According to r²SCAN, Ba2OsAlS6 [No. 225] has an atomic volume of 21.6 A^3/atom.
At the rev-vdW-DF2 level, rhombohedral antimony triiodide [No. 148] shows an atomic volume of 41.1 A^3/atom. Measurements on it find a volume of 42.20 Å³/atom (diffraction).
According to LDA, gold has an atomic volume of 16.6 A^3/atom. Experimentally, Au (Fm-3m) has a volume of 16.88 Å³/atom (293 K, diffraction).
According to GGA-PBE, cesium tetrafluorobromate [No. 140] has an atomic volume of 24.0 A^3/atom.
At the PBE+D3(BJ) level, Nb2W2Se7Te [No. 8] shows an atomic volume of 21.0 A^3/atom.
According to GFN1-xTB (tight binding), platinum (under biaxial strain of +1.5% in the (001) plane) has an atomic volume of 17.3 A^3/atom. Experiment gives unstrained Pt (Fm-3m) a volume of 15.09 Å³/atom (diffraction).
According to HSE, anatase-type tin dioxide has an atomic volume of 13.5 A^3/atom. When SnO2 (P42/mnm) is measured, the volume is 11.92 Å³/atom (diffraction).
According to GGA-PBEsol, Cu3Au-type NbIr3 has an atomic volume of 14.6 A^3/atom. As measured, it has a volume of 14.75 Å³/atom (diffraction).